{"compound": "CaHfIrO₆", "space_group": "P-31c", "method": "r2SCAN shifted to the HSE06 gap", "ordinary index no at 589 nm (E ⊥ c)": 3.11, "n (E ∥ c, λ = 589 nm)": 2.66}
{"compound": "Yb2CdSb2", "space_group": "Cmc21", "method": "r2SCAN + SOC", "remark": "The undoped crystal's own electrons and holes change the coefficient by 10 μV/K or more up to 10²¹ per cm³ at 300 K, up to 10²¹ at 600 K and up to 10²¹ at 900 K, and the second set's often at heavier doping and lower temperature too. Those values, of which some even have their sign reversed, hang on the overlap, and on giving electrons and holes the same relaxation time. r2SCAN can close a real gap. HSE06 gives these bands no gap; The holes are so heavy that they may hop rather than move in bands, which the calculation assumes", "Seebeck tensor component Saa at 300 K without doping [uV/K]": -80, "Seebeck tensor component Saa at 600 K without doping [uV/K]": -67, "Seebeck tensor component Saa at 900 K without doping [uV/K]": -59, "Seebeck coefficient Sb of the undoped material at 300 K [uV/K]": 7, "Seebeck coefficient Sb of the undoped material at 600 K [uV/K]": -81, "Seebeck coefficient Sb of the undoped material at 900 K [uV/K]": -142}
{"compound": "(11-20) ilmenite-type ZnSiO₃ surface", "space_group": "R-3", "system": "7.1 Å film", "method": "optB88-vdW", "remark": "doubtful: it includes the strain energy of another functional's geometry", "surface energy per unit area [J m⁻²]": 1.58}
{"compound": "D019 Ti₃In", "space_group": "P6₃/mmc", "system": "-0.5% biaxial strain in the (0001) plane", "method": "DFT-r2SCAN", "DOS within ~0.2 eV of EF [states/eV per atom]": 0.867, "elastic strain energy [meV/atom]": 0.941, "average in-plane stress (tensile positive) [GPa]": -1.216}
{"compound": "Cu₂AuAlSe₄", "space_group": "I-42m", "method": "DFT-r2SCAN", "DOS at the Fermi level [per eV per atom]": 0.76}
{"compound": "(0001) LaMg₂ surface", "space_group": "P6₃/mmc", "system": "outermost layer La, subsurface Mg and, on the other side, outermost layer 3 Mg, subsurface La", "method": "DFT-r2SCAN", "mean surface energy γ [J m⁻²]": 0.88, "average tensile surface stress (τ11 + τ22)/2 [N/m]": 0.6}
{"compound": "Tl₆TaVS₈", "space_group": "P-43m", "method": "r2SCAN+rVV10", "energy above the hull (EAH) [meV/atom]": 2, "cohesive energy (E_coh) [eV atom⁻¹]": 4.00, "theoretical density [g/cc]": 6.54, "energy of formation including the spin-orbit interaction [eV atom⁻¹]": -0.696}
{"compound": "CuAu-I ordered In₀.₅Ga₀.₅As", "system": "Asᵢ", "method": "DFT-HSE06", "trap level Et − Ev (0/+1) [eV]": 0.70, "trap depth Ec − Et (0/+1) [eV]": 0.00}
{"compound": "Ce₂VWN₆", "space_group": "P2₁/c", "method": "DFT-r2SCAN", "absorptive part of the interband relative permittivity at 3 eV": 11, "absorptive part of the interband relative permittivity at 5 eV": 7.5}
{"compound": "GdCuO3", "space_group": "Pnma", "method": "DFT-r2SCAN", "root-mean-square displacement of gadolinium atoms along a at 298 K [Å]": 0.071, "root-mean-square displacement of gadolinium atoms along b at 298 K [Å]": 0.064, "rms thermal displacement of Gd atoms parallel to c at 298 K [Å]": 0.070, "root-mean-square displacement of copper atoms along a at 298 K [Å]": 0.083, "root-mean-square displacement of copper atoms along b at 298 K [Å]": 0.060, "rms thermal displacement of Cu atoms parallel to c at 298 K [Å]": 0.064}
{"compound": "rhombohedral Ca₃SiO₅", "system": "Oᵢ", "method": "r2SCAN with HSE06 band edges", "remark": "further charges may be stable; The perfect crystal gains by a distortion that a defect or a carrier set off in another calculation, so it is probably unstable at 0 K, and these numbers are for the undistorted form", "trap level Et − Ev (-2/0) [eV]": 2.08, "trap depth Ec − Et (-2/0) [eV]": 2.74}
{"compound": "orthorhombic Cu₂ZnSiS₄", "system": "V_S, site 4b at 0.24 0.83 0.87, in the growth that favours it most", "method": "r2SCAN with HSE06 band edges", "remark": "further charges may be stable", "formation energy at the VBM for charge state +2 [eV]": 1.50, "formation energy at the VBM for charge state +1 [eV]": 2.33, "formation energy at the VBM for charge state 0 [eV]": 2.34, "formation energy at the VBM for charge state -1 [eV]": 3.88, "formation energy at the VBM for charge state -2 [eV]": 5.92}
{"compound": "C20H15N3O", "space_group": "P-1", "method": "r2SCAN+rVV10", "principal EFG component Vzz at the O site [×10²¹ V/m²]": -14.7, "asymmetry parameter η of the O EFG tensor": 0.31, "O quadrupolar coupling constant CQ (absolute value) [MHz]": 9.09, "maximum oxygen nuclear quadrupole resonance (NQR) frequency [MHz]": 2.68}
{"compound": "RbCo₂RhCl₈", "space_group": "R-3", "method": "r2SCAN+U+rVV10", "theoretical min. direct gap [eV]": 1.91}
{"compound": "K₂LiInAs₂", "space_group": "Cmce", "system": "Pm_In, in the growth that favours it most", "method": "r2SCAN+rVV10 with HSE06 band edges", "formation energy at the VBM for charge state 0 [eV]": 0.40, "formation energy at the VBM for charge state -1 [eV]": 2.55}
{"compound": "Mg3As2", "space_group": "Ia-3", "system": "Al on Mg's site, in the growth that favours it most", "method": "r2SCAN with HSE06 band edges", "defect formation energy at mid-gap [eV]": 0.25}
{"compound": "(1 0 1) Cu₄Si surface", "space_group": "I4/m", "system": "outermost layer Cu, subsurface Cu and Si", "method": "DFT-r2SCAN", "change in distance of the outermost Cu atoms from the slab midplane on relaxation [Å]": -0.20}
{"compound": "AgFeCr₄Se₈", "space_group": "F-43m", "method": "DFT-HSE06", "theoretical min. direct gap [eV]": 1.33}
{"compound": "monoclinic LaBiOS₂", "method": "DFT-HSE06", "theoretical min. direct gap [eV]": 1.28, "theoretical E_gap with SO coupling [eV]": 0.82, "lab value": "LaBiOS2 (layered BiS2-type, P4/nmm): band gap = 1.1 eV (ceramic, 300 K, ultraviolet photoemission); LaBiOS2 (tetragonal layered, CeOBiS2 type, P4/nmm): band gap = 1.0 eV (powder, diffuse reflectance)"}
{"compound": "GaS", "space_group": "R-3m", "method": "r2SCAN+D4", "remark": "without LO-TO splitting", "highest-frequency Γ mode without LO–TO splitting [1/cm]": 366, "lab value": "GaS (3R rhombohedral R-3m): highest zone-centre phonon = 362 cm⁻¹ (film, Raman)"}
{"compound": "L11 PtCu", "system": "V_Cu⁰, Cu-rich", "method": "DFT-r2SCAN", "unrelaxed defect formation energy [eV]": 1.06, "change in total magnetization [μ_B]": 0.0}
{"compound": "orthorhombic GeS₂", "method": "r2SCAN+rVV10 shifted to the HSE06 gap", "long-wavelength refractive index": 2.26, "ε∞": 5.11, "refractive index at 589 nm": 2.36, "double refraction at long wavelengths": 0.052, "optical anisotropy Δn (589 nm)": 0.064, "constringence": 17, "lab value": "refractive index = 2.3 (orthorhombic, single crystal, greatest principal value, yellow light)"}
{"compound": "NiTa₂O₆", "space_group": "P321", "method": "r2SCAN+U", "Ni RMS displacement per axis at 0 K [Å]": 0.038, "Ta RMS displacement per axis at 0 K [Å]": 0.027, "O RMS displacement per axis at 0 K [Å]": 0.052}
{"compound": "Ba₄Pt₄In₂SnPbGe₈", "space_group": "I4mm", "method": "DFT-PBEsol", "DOS within ~0.4 eV of EF [states/eV per atom]": 0.356, "max. Γ phonon freq. (computed cell) [1/cm]": 213.6, "mixing energy relative to Ba₂Pt₂InSnGe₄ and Ba₂Pt₂InPbGe₄ in the P4mm structure [meV/atom]": 0.148}